Simulation summary

| crystal | symmetry | case | functional | computed band gap [eV] | observed |
|---|---|---|---|---|---|
| In2GaAs2Sb | P3m1, no. 156 | uniaxially strained by +0.8% along [0001] | HSE12 | 0.00 | - |
| potassium sulfide | P4_2/mnm, no. 136 | - | HSE06 | 2.40 | - |
| Ca2ZnO3 | P-3m1 | - | DD-RSH-CAM | 6.28 | - |
| ordered In0.875Al0.125As | P3m1, no. 156 | - | HSE06 | 0.73 | - |
| Ra2AgIO6 | Fm-3m, no. 225 | - | HSE06 | 1.82 | - |
| SrSn2S3 (strontium tin sulfide) | P2_1/c, no. 14 | - | HSE06 | 1.43 | - |
| Na2CdInO4 (sodium cadmium indium oxide) | P2/m, no. 10 | - | r2SCAN | 0.00 | - |
| Cs2Mn3CrF12 (cesium manganese chromium fluoride) | R-3m, no. 166 | - | HSE06 | 0.00 | - |
| TaIr2Cu intermetallic | I4/mmm, no. 139 | - | revTPSS | 0.00 | - |
| copper(II) perrhenate | P-1, no. 2 | - | r²SCAN+U+rVV10 | 2.24 | - |
| RaLuSi4N7 | P63mc | - | r2SCAN | 3.53 | - |
| Sr6Au2P (strontium gold phosphide) | Pnnm, no. 58 | - | HSE06 | 0.00 | - |
| Li2RhO2F | P-3m1, no. 164 | - | PBEsol | 1.64 | - |
| HfF4 | P21/c | - | HSE06 | 8.72 | - |
| Cu2CdSiSeTe3 | Cm, no. 8 | uniaxially strained by -2% along [100] | r²SCAN+SOC | 0.60 | - |
| halite (sodium chloride) | - | ε_biax = +1.5% in the (110) plane | HSE06@PBE | 6.33 | unstrained NaCl (NaCl type, Fm-3m): band gap 8.5 eV |
| PdP4F12 | I-43m, no. 217 | - | HSE06 | 5.99 | - |
| AgCuCdSiTe4 | I-4, no. 82 | - | HSE06+D3 | 1.32 | - |
| osmium disulfide | Pnnm, no. 58 | - | r²SCAN+rVV10 | 0.28 | OsS2 (Pa-3): optical gap 2.0 eV (298 K) |
| Ba4InO2 (barium indium oxide) | Ima2, no. 46 | - | HSE06 | 0.00 | - |
| Cd2HgSe2Te | P3m1 | - | HSE06 | 0.43 | - |
| ordered Mg0.5Cd0.5Te | P4/mmm, no. 123 | - | PBEsol | 0.00 | - |
| Ra2CeUO6 (radium cerium uranium oxide) | Fm-3m, no. 225 | - | HSE06 | 2.67 | - |
| C24H22Mn3N28 | C2, no. 5 | - | r²SCAN+rVV10 | 0.73 | - |
| CsMgScBr6 (cesium magnesium scandium bromide) | P312, no. 149 | - | HSE06 | 4.73 | - |
| RaCrS2 (radium chromium sulfide) | P4/nmm, no. 129 | AFM, alternating (110) planes | HSE06 | 1.70 | - |
| CsCaAs (cesium calcium arsenide) | P4/nmm, no. 129 | - | HSE06 | 2.29 | - |
| C14H16N2Se6 | P-1, no. 2 | at p = 4 GPa | rVV10 | 0.72 | - |
| In4Ga4Sn intermetallic | I4/mmm, no. 139 | - | r2SCAN | 0.00 | - |
| copper diphosphide | P2_1/c, no. 14 | - | an optimally tuned hybrid with spin-orbit coupling | 1.38 | band gap 1.55 eV (optical absorption edge at room temperature) |
| C12H24AgI3S6 | C2/m, no. 12 | - | HSE06 | 2.03 | - |
| BiTa7O19 (bismuth tantalum oxide) | P6_322, no. 182 | - | HSE06 | 4.35 | - |